Calculated properties

Rb2GdScO4 (rubidium gadolinium scandium oxide) (Pbcm) by PBEsol ΔSCF, scaled to measurement -> est. first 4f-to-5d transition energy of Ce(III) in absorption 2.22 eV
dolomite CaMg(CO3)2 by PBEsol ΔSCF, scaled to measurement -> est. first 4f-to-5d transition energy of Ce(III) in absorption 4.01 eV